DFT results

| formula | symmetry | case | theory | remark | result | lab value |
|---|---|---|---|---|---|---|
| YTiB4 | Cmmm | - | r2SCAN | - | largest atomic moment 0.26 μB; magnetisation 0.09 T; size of the spin polarisation at Fermi level 31 %; lead of parallel spins over the best other order 6 meV per magnetic atom | - |
| Pd6Sn2P | P31m, no. 157 | point defect C_i^×, 27-atom cell, from the pure elements | SevenNet-l3i5 (machine-learned potential) | - | formation energy 2.67 eV | - |
| Cd2Mn3O8 (100) surface | C2/m, no. 12 | Cd termination above 4 O | r2SCAN+U | - | moment within spheres of topmost atoms (Mn) 2.61 μB | - |
| VNiPt2 | I4/mmm, no. 139 | - | r2SCAN | - | resistivity times mean free path along worst axis 14.9 ×10⁻¹⁶ Ω m² | - |
| Pb4Cd2SeTe5 | P3m1, no. 156 | - | TASK | - | calculated band gap 0.71 eV | - |
| double perovskite Ba2MnMoO6 | - | - | r2SCAN+U | - | Neel temperature 11 K; mean field temperature 21 K; Curie Weiss temperature -73 K; magnon bandwidth 4.9 meV | Néel temperature 9.37 K (for Mn, of the Mn moments, though 7.9 K by muon spin relaxation, by neutron diffraction, on a powder) |
| TlPbMnBr5 | C2/c, no. 15 | - | r2SCAN+U+rVV10 | - | energy above hull 86 meV/atom; density 5.08 g/cm³; formation energy with spin-orbit coupling -0.978 eV/atom | - |
| NbWSSe3 | P3m1 | at 2 GPa | r2SCAN+D3(BJ) | - | lowest optical phonon at the zone centre (negative if imaginary) 27.73 cm⁻¹ | - |
| Hf2ON2 | P1, no. 1 | point defect F_O, site 1a at 0.56 0.03 0.78, in the growth that favours it most | r2SCAN with HSE06 band edges | further charges may be stable | formation energy with Fermi level in mid gap 0.09 eV | - |
| YAu2Al | R-3m | - | r2SCAN | - | interband ε2 (3 eV) 10; interband ε2 (5 eV) 7.7 | - |
| K3Ce2ZrS6 | C2/m, no. 12 | - | HSE06 | - | calculated band gap 0.50 eV | - |
| C4H6N2O4 | P-1, no. 2 | at 2 GPa | TASK | doubtful | electron effective mass 4.24 electron masses | - |
| Ni3Sb4 | C2/m, no. 12 | at 5 GPa | PBEsol | - | density of states within about 0.2 eV of the Fermi level 0.466 states/eV per atom | - |
| IrRhNi2Al4 | - | film with its surfaces parallel to the (11-20) planes, about 8 Å thick ({110} on the underlying cubic axes), with Co for the outermost Al | HSE06 | doubtful | work function 4.54 eV | - |
| Ge2SiS4 | P21/c, no. 14 | - | r2SCAN+rVV10 | - | hole mass (at 6° from the normal to the bc plane) 0.95 m_e; hole mass (along b) 3.5 m_e; hole mass (at 6° from c) 5.3 m_e | - |
| Y2Ni3PtIn2 | P3m1, no. 156 | - | r2SCAN | - | permittivity at 633 nm (ε1) -4.6; permittivity at 633 nm (ε2) 13 | - |